Simulation summary

Formula & Space group & Case & Functional & Result & experiment \\
\hline
monoclinic Gd5O4(SeO3)2Br3 & #12 & - & DFT-r2SCAN & C_V at 50 K 124 J/(mol K); C_V at 100 K 236 J/(mol K); C_V at 200 K 356 J/(mol K); C_V at 298 K 414 J/(mol K); C_V at 600 K 472 J/(mol K); C_V at 1000 K 488 J/(mol K) & - \\
tetragonal CaNbP & #129 & same cell size and shape as CaZrP & PBEsol+DMFT & Sommerfeld parameter γ 7.596 mJ/(mol K²) & - \\
monoclinic zirconium triselenide (ZrSe3) & #11 & - & r2SCAN+rVV10 & C_V at 50 K 33.2 J/(mol K); C_V at 100 K 66.4 J/(mol K); C_V at 200 K 88.4 J/(mol K); C_V at 298 K 94.4 J/(mol K); C_V at 600 K 98.4 J/(mol K); C_V at 1000 K 99.2 J/(mol K) & heat capacity = 102 J/(mol K) (monoclinic quasi-1D ZrSe3, ceramic, 300 K, PPMS calorimetry) \\
cadmium germanium phosphide chalcopyrite (CdGeP2) & - & - & PET-OMAD-S (machine-learned potential) & directionally averaged linear coefficient of thermal expansion (CTE) at 300 K 5.131 ppm/°C; Grüneisen constant γ at 300 K 0.656; Cp (300 K) 89.64 J/(mol K); standard entropy at 298.15 K 123.12 J/(mol K) & linear thermal expansion coefficient = 3.2 10⁻⁶/K (300 K), standard entropy = 135.6 J/(mol K) \\